Calculated properties

## Al₂NiGeO₆ (Pna2₁)
r2SCAN+U results
volume: 9 Å³ per atom

## Sr₃SbBO₃ (P6₃/mmc), La at the Sr position, site 2b at 0 0 0.25, in the growth that favours it most
r2SCAN with HSE06 band edges results
remark: further charges may be stable
formation energy with Fermi level in mid gap: 0.27 eV

## NaYPO₄F (C2/m), Cr at the Y position
HSE results
remark: further charges may be stable
transition level above valence band (-2/-3): 7.11 eV
transition level below conduction band (-2/-3): 0.41 eV

## YbCl₂ (Pbca)
rVV10 results
volume: 25 Å³ per atom
experiment: volume = 25.61 Å³/atom (diffraction)

## rhombohedral AlLaO₃, interstitial Fe (Feᵢ) diffusion, charge state +3, unpaired electrons: 3
HSE results
migration barrier (along [1 2 -1]): 1.96 eV

## ZnCoSrGe₂ (I-4m2)
r²SCAN results
magnetic moment: 0.0 μB per atom

## Ti₂VSi₃C₆ (P3m1), +2% uniaxial strain along [11-20]
r2SCAN+rVV10 results
reflectance at 589 nm: 36.33 %
refractive index at 589 nm: 3.876
extinction coefficient at 589 nm: 0.760
refractive index at 193 nm: 1.748
extinction coefficient at 193 nm: 1.838

## SrCa7Mn7TiO22 (Cm)
r2SCAN+U results
states at the Fermi level per eV per atom of its element (Sr 4d): 0.008
states at the Fermi level per eV per atom of its element (Ca 3d): 0.005
states at the Fermi level per eV per atom of its element (Mn 3d): 0.16
states at the Fermi level per eV per atom of its element (Ti 3d): 0.011
states at the Fermi level per eV per atom of its element (O 2p): 0.033

## ZrCdAg₂Se₂Te₂ (Fmm2)
r²SCAN results
remark: doubtful
electron effective mass: 0.85 electron masses

## CaBaCl₄ (P2/c)
r2SCAN+U, at the ground state's structure results
estimated depth of Ce³⁺'s 5d level below the conduction band: 2.47 eV

## monolayer WSSe (S side down) in contact with Ti₃C₂Cl₂
r2SCAN+rVV10 results
unrelaxed work of separation: 0.290 J/m²
spacing: 3.26 Å
work function of the contact: 4.54 eV
change of vacuum level on adding the sheet: -0.586 eV

## RhNiLa₂ (Amm2)
r²SCAN results
elastic constant (C44): 16.6 GPa
elastic constant (C55): 31.6 GPa
elastic constant (C66): 12.7 GPa